NaSrHfSbO$_{6}$ (space group F$\bar{4}$3m)
functional: r²SCAN
magnetization M: 0.00 μB/atom

rock-salt TlBr (space group Fm-3m)
functional: r²SCAN
cell volume per atom: 37.3 Å^3/atom
expt.: TlBr (Pm-3m): volume = 31.52 Å³/atom (diffraction)

IrPtGe$_{2}$ (space group Pmn2$_{1}$)
functional: MACE-MPA-0 (machine-learned potential)
formation energy from the elements: -0.42 eV atom⁻¹

cubic spinel ZnIn$_{2}$S$_{4}$, on the lattice of CdIn2S4
functional: LDA
theoretical minimum direct energy gap: 0.703 eV
expt.: unstrained ZnIn2S4 (P63mc): band gap = 2.46 eV (powder, diffuse reflectance)

ζ-Nb$_{4}$C$_{3}$, V$_{Nb}$[0] center (3-fold site), 28-atom cell
functional: GGA-PBEsol
D(E) averaged from about 0.4 eV below to about 0.4 eV above E$_{F}$: 0.386 states/eV per atom

Cs$_{2}$NaAl$_{3}$F$_{12}$ (space group R$\bar{3}$m)
functional: r2SCAN+rVV10
density ρ: 3.89 g/cm^3
E$_{compound}$ − E$_{competing}$ phases: -28 meV atom⁻¹
atomization energy per atom: 5.07 eV atom⁻¹

LiCdSn (space group P6$_{3}$/mmc)
functional: GGA-PBEsol
theoretical energy gap: 0.00 eV

NdAgPo$_{2}$ (space group P2$_{1}$2$_{1}$2$_{1}$)
functional: r²SCAN
remark: 4f moments left out
magnetization M: 0.00 μB/atom

Ti$_{2}$NH (space group R$\bar{3}$m)
functional: r²SCAN
density ρ: 4.88 g/cm^3
E$_{compound}$ − E$_{competing}$ phases: 65 meV atom⁻¹
total DOS at the Fermi energy: 0.36 per eV per atom

Ca$_{2}$P$_{2}$S$_{6}$ (space group P2$_{1}$/c)
functional: an estimate of Ce³⁺'s light (PBEsol ΔSCF and a learned potential's force constants, scaled to measurement)
estimated Ce³⁺ 5d–4f photoluminescence (PL) energy: 2.62 eV

inverse spinel NiCo$_{2}$O$_{4}$ (space group P4$_{1}$22)
functional: r2SCAN+U
formation energy from the elements: -1.19 eV atom⁻¹

K$_{2}$NaOsO$_{6}$ (space group Fm$\bar{3}$m)
functional: r²SCAN
magnetization M: 0.10 μB/atom

ordered GaP$_{0.5}$As$_{0.5}$ (space group R$\bar{3}$m)
functional: LDA
remark: doubtful: it includes the strain energy of another functional's geometry
formation energy from the elements: -0.07 eV atom⁻¹

CsLa3O5 (space group R3m)
functional: r²SCAN
magnetization M: 0.00 μB/atom

Cu$_{5}$Te$_{3}$ (space group R$\bar{3}$m)
functional: rev-vdW-DF2
formation energy from the elements: 0.07 eV atom⁻¹

RaNiIO$_{6}$ (space group P312)
functional: r²SCAN
formation energy from the elements: -1.27 eV atom⁻¹

orthorhombic YMnO$_{3}$
functional: r2SCAN+U
maximum local moment m$_{max}$: 3.35 Bohr magnetons
magnetisation μ$_{0M}$: 0.82 T
FM stabilisation energy against the most favourable competing order: 5 meV per magnetic atom
expt.: ordered moment = 3.89 μB (for Mn, 1.7 K, neutron powder diffraction); YMnO3 (hexagonal, P63cm): saturation moment per atom = 0.04 μB (in a saturating field, average per Mn over oxygen-deficient strained film on Al2O3 with coexisting ferromagnetic and antiferromagnetic regions, SQUID magnetometry)

CaMgPb$_{2}$ (space group P4/mmm), wavelength: 633, thickness: 10
functional: GGA-PBEsol
CIELAB chroma C*$_{ab}$: 7
integrated solar absorptance A$_{sol}$ of an optically flat surface: 24 %
luminous transmittance in daylight (10 nm film): 36 %
spectral bandwidth of optical hyperbolicity: 0.00 eV
difference in reflectivity between polarization directions at a wavelength of 633 nm: 11 points

RuSe$_{2}$ (space group Pnnm)
functional: GGA-PBEsol
elastic Debye temperature θ$_{D}$: 420.0 K

O3-NaRhO$_{2}$, +3% biaxial strain in the (11-20) plane
functional: PET-OMat-S (machine-learned potential)
cell volume per atom: 11.6 Å^3/atom
expt.: unstrained NaRhO2 (R-3m): volume = 10.75 Å³/atom (diffraction)

Ag2BaSnSe4 (space group #23)
functional: r2SCAN+rVV10
cell volume per atom: 27.8 Å^3/atom
expt.: volume = 27.81 Å³/atom (298 K, diffraction)

LiCa$_{2}$SiN$_{3}$ (space group C2/m)
functional: HSE06
theoretical energy gap: 3.71 eV

KNaPdC$_{2}$ (space group P2$_{1}$/m)
functional: r²SCAN
density ρ: 3.08 g/cm^3
E$_{compound}$ − E$_{competing}$ phases: 39 meV atom⁻¹
atomization energy per atom: 4.29 eV atom⁻¹

ScRh4Al3 (space group Im-3m)
functional: r²SCAN
cell volume per atom: 14.0 Å^3/atom